tetragonal MgScSn₂ (P4/mmm) / HISS / calculated band gap Eg: 0.00 eV
TiO2, C migration by the interstitial mechanism, rutile, charge +4 / HSE06 hybrid DFT (remark: this method missed its lab check) / Em along [0 0 1]: 0.85 eV
Y2HgS4 (Fd-3m) / r²SCAN+rVV10 / E_form: -1.77 eV per atom
tetragonal ordered Mg₀.₅Cd₀.₅SiP₂ (I4̄) / MS-B86bl / average volume per atom: 21.3 Å³ per atom
delafossite AgInO₂ (R3̄m), -2% uniaxial strain along [11-20] / HSE06 hybrid DFT / lattice parameter c: 18.96 angstrom / mass density: 7.214 g/cm³ / average nearest-neighbor distance ⟨dNN⟩: 2.104 angstrom / d_min(O–first shell): 2.084 angstrom / largest O–ligand distance in the first coordination shell: 2.190 angstrom / mean transverse strain ε_trans: 0.499 % [experiment: unstrained AgInO2 (R-3m): a = 3.277, c = 18.878 Å (diffraction)]
MnFe8 (R-3), (10-11) surface / r2SCAN meta-GGA / surface energy per unit area: 2.33 J m⁻²
orthorhombic La₃Zn₈In₃ (Immm) / r2SCAN meta-GGA / mean net atomic charge of La from Bader analysis: 1.42 e / mean net atomic charge of Zn from Bader analysis: -0.41 e / mean net atomic charge of In from Bader analysis: -0.33 e
Cu2ZnGeTe4 (I-4) / HSE06 + SOC / thermoelectric power of the undoped crystal parallel to the a axis at 300 K: -126 μV K⁻¹ / thermoelectric power of the undoped crystal parallel to the a axis at 600 K: -78 μV K⁻¹ / thermoelectric power of the undoped crystal parallel to the a axis at 900 K: -54 μV K⁻¹ / undoped c-axis Seebeck coefficient at 300 K: -73 μV K⁻¹ / undoped c-axis Seebeck coefficient at 600 K: -4 μV K⁻¹ / undoped c-axis Seebeck coefficient at 900 K: 41 μV K⁻¹
ScFePd6 (P4/mmm) / r2SCAN meta-GGA / saturation magnetic polarisation Js: 0.43 T / spin polarization at the Fermi level: -17 %
monoclinic HgCd₂Te₃ (Cc), at 300 K / r²SCAN+rVV10 / cubic anharmonic force as a percentage of the harmonic force at classical thermal displacements: 25 / percentage contribution of four-phonon processes to the scattering of heat-carrying phonons: 34
trigonal Zn₂NiO₃ (P3̄m1) / r²SCAN+U / average volume per atom: 9.5 Å³ per atom
monoclinic PtTe₂Se₂ (C2/m) / r²SCAN+rVV10 / density of states at the Fermi level with spin-orbit coupling: 0.22 per eV per atom
RbMgBiCl6 (P312) / r²SCAN0 / calculated band gap Eg: 5.94 eV
alpha-quartz SiO₂ (P3₂21), C–Cu complex (C_O–Cuᵢ) / r2SCAN meta-GGA (remark: the host may rearrange around C_O–Cu_i(-3); C_O–Cu_i(-3) may not be converged) / transition level ε(−/3−) measured from the VBM: 6.51 eV
rhombohedral Ca₄S₃ (R3̄m) / r2SCAN meta-GGA / a: 4.004 angstrom / lattice parameter c: 39.41 angstrom / mass density: 2.336 g/cm³ / average nearest-neighbor distance ⟨dNN⟩: 2.835 angstrom
monoclinic ZnP₂S₆ (C2/c), substitutional Cl impurity at the S site (ClS), site 8f at 0.11 0.09 0.59 / r²SCAN with HSE06 band edges / transition level ε(+/−) measured from the VBM: 1.58 eV / transition level ε(+/−) measured down from the CBM: 1.47 eV
tetragonal NiCo₃Al₂ (P4/mmm) / DFT-LDA / electronic density of states near the Fermi level (within about 0.4 eV): 1.040 states/eV per atom / spin polarisation of the electronic states near the Fermi level: -43.03 % / maximum local spin moment: 0.816 μ_B
orthorhombic MnFeB (Cmcm) / r2SCAN meta-GGA / DOS at EF: 0.44 per eV per atom
rhombohedral RbHoO₂ (R3̄m), at 600 K / r2SCAN meta-GGA / upper cut-off frequency enclosing 50% of the integrated spectral thermal conductivity κ(ω) for 100 nm grains: 91 cm-1 / upper cut-off frequency enclosing 90% of the integrated spectral thermal conductivity κ(ω) for 100 nm grains: 177 cm-1
tetragonal ScPt₂In (P4/mmm) / r2SCAN meta-GGA / E_form: -0.98 eV per atom
hexagonal Hf₆MnSb₂ (P6̄2m) / r2SCAN meta-GGA / net spin moment: 0.00 Bohr magnetons per atom
tetragonal MgHfNi₂Bi₂ (I4̄2d), electron carriers / r²SCAN + SOC (remark: The undoped crystal's own electrons and holes change the coefficient by 10 μV/K or more up to 10¹⁸ per cm³ at 300 K, up to 10²⁰ at 600 K and up to 10²⁰ at 900 K, and the second set's often at heavier doping and lower temperature too. Those values, of which some even have their sign reversed, hang on the gap, and on giving electrons and holes the same relaxation time. HSE06 gives these bands a gap of 0.26 eV) / maximum PF/τ at 300 K: 23 ×10¹⁰ W/(m K² s) / maximum PF/τ at 600 K: 55 ×10¹⁰ W/(m K² s) / maximum PF/τ at 900 K: 79 ×10¹⁰ W/(m K² s)
triclinic La₆CrGe₂S₁₄ (P1) / r2SCAN meta-GGA / rms displacement u_rms of La along [100] at T = 298 K: 0.093 angstrom / b-axis RMS displacement of La at 298 K: 0.089 angstrom / rms displacement of La along c at 298 K: 0.088 angstrom / rms displacement u_rms of Cr along [100] at T = 298 K: 0.126 angstrom / b-axis RMS displacement of Cr at 298 K: 0.086 angstrom / rms displacement of Cr along c at 298 K: 0.108 angstrom
LaAuSb2 (P4/nmm), electrons / r²SCAN + SOC (remark: The undoped crystal's own electrons and holes change the coefficient by 10 μV/K or more up to 10²¹ per cm³ at 300 K, up to 10²¹ at 600 K and up to 10²¹ at 900 K, and the second set's often at heavier doping and lower temperature too. Those values hang on the overlap, and on giving electrons and holes the same relaxation time. r2SCAN can close a real gap. HSE06 gives these bands no gap) / Seebeck coefficient at 600 K and a carrier concentration of 1e+21 cm⁻³: -6 μV K⁻¹